DFT results

1. cubic lithium zinc cadmium arsenide Li₄Zn₃CdAs₄ (P4̄3m): PET-OMAD-S (machine-learned potential) shear modulus (Hill average) 38.21 GPa, Young's modulus (Hill average) 93.45 GPa, highest zone-centre vibration of the computed cell 364.3 cm⁻¹, energy of mixing from LiZnAs and LiCdAs in the F-43m structure 6.253 meV/atom, Poisson's ratio (Hill average) 0.223, longitudinal speed of sound in a polycrystal 4.648 km/s
2. rhombohedral Ge1 Ni1 S1 (R3): r2SCAN meta-GGA electronic permittivity 26.13, lowest optical vibration 130 cm⁻¹, highest vibration at Γ, with the longitudinal shift 379 cm⁻¹, mean Born charge of Ni -2.63 e, largest principal refractive index 5.21
3. double perovskite Cs2AgInBr6 (Fm-3m): DFT (PBEsol) (remark: without LO-TO splitting) highest zone-center phonon 171 cm-1
4. NaFeO2 (Pna21): PBE+U largest atomic moment 3.59 μB, magnetisation 0.00 T, lead of parallel spins over the best other order -338 meV per magnetic atom [lab value: ordered moment = 4.2 μB (β, for Fe, 290 K); NaFeO2 (R-3m): saturation moment per atom = 1.25 μB (in a saturating field, pulsed-field magnetization to 25 T)]
5. anti-CdI2-type ditantalum carbide: r2SCAN meta-GGA density of states within about 0.4 eV of the Fermi level 0.241 states/eV per atom, Drude plasma energy (mean over directions) 3.809 eV, Drude plasma energy (in the basal plane) 3.664 eV, Drude plasma energy (along c) 4.083 eV, resistivity times mean free path, ρλ (mean over directions) 22.42 10⁻¹⁶ Ω m², resistivity times mean free path, ρλ (in the basal plane) 24.09 10⁻¹⁶ Ω m²
6. orthorhombic palladium platinum hydride Pd₂PtH₂ (Imm2): r²SCAN, intrinsic part, bands filled at 300 K spin Hall conductivity in r2SCAN 551 ħ/e S/cm, spin Hall conductivity in r2SCAN with the spin along its own flow 280 ħ/e S/cm
7. tetragonal hafnium iron telluride Hf₅FeTe₂ (I4/mcm), spin polarisation off: r²SCAN+rVV10 formation energy -0.39 eV/atom
8. tetragonal potassium sodium oxide KNaO (P4/nmm): r2SCAN meta-GGA calculated band gap 3.04 eV
9. orthorhombic Nb-Ir compound NbIr (Pmma): PBEsol+SOC density of states within about 0.2 eV of the Fermi level 0.953 states/eV per atom, mean Fermi velocity 4.045 10⁵ m/s
10. hexagonal samarium iridium boride SmIr₃B₂ (P6/mmm), H interstitial: r2SCAN meta-GGA (remark: 4f moments left out) binding energy of one added H atom -0.62 eV, volume that one added H atom takes up 3.4 Å³, change of the cell's net moment with one H atom added 0.00 μB
11. PbCl2-type barium dibromide: DFT (PBEsol) electron effective mass 0.65 m_e
12. rhombohedral indium aluminum oxide InAlO₃ (R3m), (0001) in-plane biaxial strain of -1.5%: DFT (PBEsol) (remark: without LO-TO splitting) highest zone-center phonon 649 cm-1
13. cubic titanium manganese hydride Ti₂MnH₆ (Fm3̄m): r2SCAN meta-GGA formation energy -0.28 eV/atom
14. ZrHfC2 (P-6m2): r2SCAN meta-GGA volume 12.7 Å³/atom
15. ceria (CeO2) (Fm-3m), +2% biaxial strain in the (001) plane, other dimensions held: r2SCAN meta-GGA lowest optical phonon at the zone centre (negative if imaginary) 237.7 cm⁻¹
16. hexagonal sodium copper phosphide Na₂CuP (P6₃/mmc): r²SCAN+rVV10 density 3.27 g/cm³, energy above competing phases 124 meV/atom, cohesive energy 2.81 eV/atom